Calculated properties

Within PET-OMAD, anharmonic (SCPH), at 300 K, on a structure that the potential relaxed and DFT didn't, CdZn(CN$_2$)$_2$ in I2$_1$2$_1$2$_1$ (temperature: 300) is found to have a MLIP-based SCPH volume V at T = 300 K of 14.80 Å³/atom and a vibrational entropy at 300 K by SCPH in a learned potential of 164.0 J/(mol K).
Na$_4$Sr(CN$_2$)$_3$ in Im$\bar{3}$m (temperature: 300) was studied in PET-OMAD, anharmonic (SCPH), at 300 K, on a structure that the potential relaxed and DFT didn't, where its MLIP-based SCPH volume V at T = 300 K equals 14.76 Å³/atom and its vibrational entropy at 300 K by SCPH in a learned potential equals 336 J/(mol K).
KIrSe$_2$ in R$\bar{3}$m (temperature: 300) was studied in PET-OMAD, anharmonic (SCPH), at 300 K, on a structure that the potential relaxed and DFT didn't, where its MLIP-based SCPH volume V at T = 300 K equals 22.57 Å³/atom and its vibrational entropy at 300 K by SCPH in a learned potential equals 140.0 J/(mol K).
Within PET-OMat, anharmonic (SCPH), at 300 K, on a structure that the potential relaxed and DFT didn't, NaIrSe$_2$ in P$\bar{3}$m1 (temperature: 300) is found to have a MLIP-based SCPH volume V at T = 300 K of 21.49 Å³/atom and a vibrational entropy at 300 K by SCPH in a learned potential of 136.8 J/(mol K).
As measured, Ca3BN3 (P4/mmm) has a volume of 14.78 Å³/atom (diffraction). Within PET-MAD, anharmonic (SCPH), at 300 K, on a structure that the potential relaxed and DFT didn't, Ca$_3$BN$_3$ in P4/mmm (temperature: 300) is found to have a MLIP-based SCPH volume V at T = 300 K of 14.80 Å³/atom and a vibrational entropy at 300 K by SCPH in a learned potential of 134.4 J/(mol K).
Ca4Ta6O19 in I23 (temperature: 300) was studied in PET-OMAD, anharmonic (SCPH), at 300 K, on a structure that the potential relaxed and DFT didn't, where its MLIP-based SCPH volume V at T = 300 K equals 13.66 Å³/atom and its vibrational entropy at 300 K by SCPH in a learned potential equals 612 J/(mol K).
ScAl in Pm$\bar{3}$m (temperature: 300) was studied in PET-MAD, anharmonic (SCPH), at 300 K, on a structure that the potential relaxed and DFT didn't, where its MLIP-based SCPH volume V at T = 300 K equals 19.46 Å³/atom and its vibrational entropy at 300 K by SCPH in a learned potential equals 55.2 J/(mol K).
In experiments on Ba2TiSi2O8 (P4bm), the volume is 14.55 Å³/atom (diffraction). Within PET-OMAD, anharmonic (SCPH), at 300 K, on a structure that the potential relaxed and DFT didn't, Ba$_2$TiSi$_2$O$_8$ in P4bm (temperature: 300) is found to have a MLIP-based SCPH volume V at T = 300 K of 14.74 Å³/atom and a vibrational entropy at 300 K by SCPH in a learned potential of 276 J/(mol K).
Within PET-OMAD, anharmonic (SCPH), at 300 K, on a structure that the potential relaxed and DFT didn't, Ga$_2$Al$_4$O$_9$ in C2/m (temperature: 300) is found to have a MLIP-based SCPH volume V at T = 300 K of 9.85 Å³/atom and a vibrational entropy at 300 K by SCPH in a learned potential of 204 J/(mol K).
Within PET-MAD, anharmonic (SCPH), at 300 K, on a structure that the potential relaxed and DFT didn't, ScNi2B2C in I4/mmm (temperature: 300) is found to have a MLIP-based SCPH volume V at T = 300 K of 10.11 Å³/atom and a vibrational entropy at 300 K by SCPH in a learned potential of 104.4 J/(mol K).
Within PET-OMAD, anharmonic (SCPH), at 300 K, on a structure that the potential relaxed and DFT didn't, Sr$_3$AlO$_4$F in I4/mcm (temperature: 300) is found to have a MLIP-based SCPH volume V at T = 300 K of 14.19 Å³/atom and a vibrational entropy at 300 K by SCPH in a learned potential of 219.6 J/(mol K).
Within PET-MAD, anharmonic (SCPH), at 300 K, on a structure that the potential relaxed and DFT didn't, InBi$_3$ in R$\bar{3}$m (temperature: 300) is found to have a MLIP-based SCPH volume V at T = 300 K of 33.25 Å³/atom and a vibrational entropy at 300 K by SCPH in a learned potential of 229.6 J/(mol K).
Within PET-MAD, anharmonic (SCPH), at 300 K, on a structure that the potential relaxed and DFT didn't, Ga$_3$VO$_7$ in R3m (temperature: 300) is found to have a MLIP-based SCPH volume V at T = 300 K of 11.94 Å³/atom and a vibrational entropy at 300 K by SCPH in a learned potential of 205 J/(mol K).
Within PET-OMAD, anharmonic (SCPH), at 300 K, on a structure that the potential relaxed and DFT didn't, Mg$_2$CdCl$_6$ in P4$_2$/mnm (temperature: 300) is found to have a MLIP-based SCPH volume V at T = 300 K of 23.02 Å³/atom and a vibrational entropy at 300 K by SCPH in a learned potential of 309.6 J/(mol K).
As measured, Mg2SiO4 (Fd-3m) has a volume of 9.36 Å³/atom (diffraction) and a standard entropy of 82.7 J/(mol K) (ringwoodite, 298 K, calorimetry). magnesium orthosilicate (Mg2SiO4) in Fd$\bar{3}$m (temperature: 300) was studied in PET-OMAD, anharmonic (SCPH), at 300 K, on a structure that the potential relaxed and DFT didn't, where its MLIP-based SCPH volume V at T = 300 K equals 9.56 Å³/atom and its vibrational entropy at 300 K by SCPH in a learned potential equals 84.7 J/(mol K).